{"formula": "La2MgNbO6", "sg": "P21/c", "xc": "r2SCAN meta-GGA", "calculated rate of change of the minimum vertical gap with the natural logarithm of volume [eV]": 0.19, "d(log moment)/d(log volume)": 0.11, "bulk modulus [GPa]": 154}
{"formula": "α-CrO4Sr2", "sg": "I4/mmm", "xc": "r2SCAN+U", "calculated rate of change of the minimum vertical gap with the natural logarithm of volume [eV]": 1.07, "d(log moment)/d(log volume)": 0.51, "bulk modulus [GPa]": 134}
{"formula": "rhombohedral barium carbodiimide", "xc": "r2SCAN meta-GGA", "calculated rate of change of the minimum vertical gap with the natural logarithm of volume [eV]": 0.42, "bulk modulus [GPa]": 33.1, "experiment": "BaCN2 (tetragonal, I4/mcm): bulk modulus 69 GPa (powder, 300 K, high-pressure synchrotron X-ray diffraction in diamond anvil cell)"}